Calculated properties

full-Heusler SnNi<sub>2</sub>Ti, external pressure of 6 GPa; DFT (PBEsol); lowest optical phonon at the zone centre (negative if imaginary): 130.8 cm⁻¹; mean linear thermal expansion coefficient at 300 K: 13.65 10⁻⁶/K; mean Grüneisen parameter at 300 K: 2.769; heat capacity at constant pressure at 300 K: 98.92 J/(mol K); entropy at 298.15 K: 142.32 J/(mol K); vs measured: SnNi2Ti (cubic full Heusler, Fm-3m) at ambient pressure: linear thermal expansion coefficient = 13.3 10⁻⁶/K (295 K, dilatometry)
K2P3 (space group Fmmm); PBEsol, quasi-harmonic to first order, at constant pressure, with the electrons' part, if any; heat capacity at constant pressure at 300 K by PBEsol: 119.5 J/(mol K)
rocksalt TaC; DFT (PBEsol); mean linear thermal expansion coefficient at 300 K: 5.170 10⁻⁶/K; mean Grüneisen parameter at 300 K: 1.919; heat capacity at constant pressure at 300 K: 37.26 J/(mol K); entropy at 298.15 K: 40.78 J/(mol K); vs measured: linear thermal expansion coefficient = 6.29 10⁻⁶/K (fcc), heat capacity = 36.76 J/(mol K) (rock salt (B1), 298 K), standard entropy = 42.28 J/(mol K) (298 K, compiled thermochemical value)
orthorhombic Pm<sub>3</sub>SnSe<sub>2</sub> (promethium tin selenide) (space group Immm); PBEsol, harmonic, at constant volume; harmonic heat capacity at 298 K by PBEsol: 145.2 J/(mol K)
triclinic Na<sub>2</sub>KB<sub>3</sub>O<sub>6</sub> (space group P-1), element: Na; a learned potential, harmonic, at constant volume, on a structure that the potential relaxed and DFT didn't; harmonic heat capacity at 298 K by a learned potential: 192 J/(mol K)
rhombohedral NaSbN<sub>2</sub> (space group R-3m), element: Sb; PBEsol, harmonic; ratio of the lowest phonon gap's upper edge to its lower (1 if there is no gap) by PBEsol: 1.22; zero-point energy by PBEsol: 63.4 meV per atom; vibrational entropy at 298 K by PBEsol: 77.6 J/(mol K); harmonic heat capacity at 298 K by PBEsol: 78.0 J/(mol K); mean frequency of Sb's vibrations by PBEsol: 201 cm⁻¹; root-mean-square displacement of Sb along one axis at 298 K by PBEsol: 0.057 Å
hexagonal BaHgO<sub>2</sub> (barium mercury oxide) (space group P6<sub>3</sub>/mmc); PET-MAD, harmonic (on a structure that the potential relaxed and DFT didn't); ratio of the lowest phonon gap's upper edge to its lower (1 if there is no gap) by a learned potential: 1.08; zero-point energy by a learned potential: 43.5 meV per atom; vibrational entropy at 298 K by a learned potential: 133.6 J/(mol K); harmonic heat capacity at 298 K by a learned potential: 86.4 J/(mol K)
monoclinic ZrSiP<sub>2</sub>N<sub>6</sub> (space group C2/c); PBEsol, harmonic; ratio of the lowest phonon gap's upper edge to its lower (1 if there is no gap) by PBEsol: 1.15; zero-point energy by PBEsol: 104.9 meV per atom; vibrational entropy at 298 K by PBEsol: 104 J/(mol K); harmonic heat capacity at 298 K by PBEsol: 144 J/(mol K)
PbFBr (space group P4/nmm); PET-OMAD-S (machine-learned potential); lowest optical phonon at the zone centre (negative if imaginary): 42.18 cm⁻¹; mean linear thermal expansion coefficient at 300 K: 34.57 10⁻⁶/K; mean Grüneisen parameter at 300 K: 2.252; heat capacity at constant pressure at 300 K: 77.43 J/(mol K); entropy at 298.15 K: 132.84 J/(mol K)
tetragonal ScTaO<sub>4</sub> (scandium tantalum oxide) (space group I-4m2); DFT (PBEsol); lowest optical phonon at the zone centre (negative if imaginary): 109.2 cm⁻¹; mean linear thermal expansion coefficient at 300 K: 3.455 10⁻⁶/K; mean Grüneisen parameter at 300 K: 0.727; heat capacity at constant pressure at 300 K: 113.22 J/(mol K); entropy at 298.15 K: 114.18 J/(mol K)
β-Mg<sub>2</sub>Si; DFT (PBEsol); lowest optical phonon at the zone centre (negative if imaginary): 259.7 cm⁻¹; mean linear thermal expansion coefficient at 300 K: 14.02 10⁻⁶/K; mean Grüneisen parameter at 300 K: 1.347; heat capacity at constant pressure at 300 K: 68.55 J/(mol K); entropy at 298.15 K: 76.26 J/(mol K); vs measured: linear thermal expansion coefficient = 14.8 10⁻⁶/K (CaF2 type), Grüneisen parameter = 1.17 (polycrystal, 295 K, macroscopic value from thermal expansion and calorimetry), heat capacity = 68.01 J/(mol K) (300 K), standard entropy = 81.6 J/(mol K) (298 K)
rhombohedral ordered MgSi<sub>0.5</sub>Ge<sub>0.5</sub>O<sub>3</sub> (space group R3); DFT (PBEsol); entropy at 298.15 K: 62.90 J/(mol K); long-wavelength refractive index (mean over directions): 1.843; birefringence (extraordinary less ordinary index): -0.077
HfZrO4 (space group P-4m2), temperature: 300; self-consistent phonons (a learned potential corrected by r2SCAN, on DFT's structure as the potential relaxed it when warm); vibrational free energy at 300 K by SCPH in a potential corrected to r2SCAN: 39.5 meV per atom; vibrational entropy at 300 K by SCPH in a potential corrected to r2SCAN: 115.8 J/(mol K); temperature from which it is stable by SCPH in a potential corrected to r2SCAN: 0.0 K
LuAg2 (space group I4/mmm); DFT (PBEsol); lowest optical phonon at the zone centre (negative if imaginary): 118.5 cm⁻¹; mean linear thermal expansion coefficient at 300 K: 14.16 10⁻⁶/K; thermal expansion coefficient across the c axis at 300 K: 13.92 10⁻⁶/K; thermal expansion coefficient along the c axis at 300 K: 14.63 10⁻⁶/K; mean Grüneisen parameter at 300 K: 1.937; heat capacity at constant pressure at 300 K: 75.81 J/(mol K)
cubic Ba<sub>2</sub>NiWO<sub>6</sub> (barium nickel tungsten oxide) (space group Fm-3m); harmonic phonons (r2SCAN+U, with PBE+U's Born charges); vibrational entropy at 298 K by r2SCAN+U: 228 J/(mol K); lowest phonon among the waves that double the cell (negative if imaginary) by r2SCAN+U: 77 cm⁻¹; ratio of the lowest phonon gap's upper edge to its lower (1 if there is no gap) by r2SCAN+U: 1.1; highest phonon at Γ without the LO shift by r2SCAN+U: 814 cm⁻¹; most imaginary phonon (negative, or 0 if there is none) by r2SCAN+U: 0 cm⁻¹; lowest optical phonon at Γ (negative if imaginary) by r2SCAN+U: 124 cm⁻¹; vs measured: highest zone-centre phonon = 816 cm⁻¹ (powder, Raman)
MoW2 (space group I4/mmm); DFT (PBEsol); entropy at 298.15 K: 94.05 J/(mol K)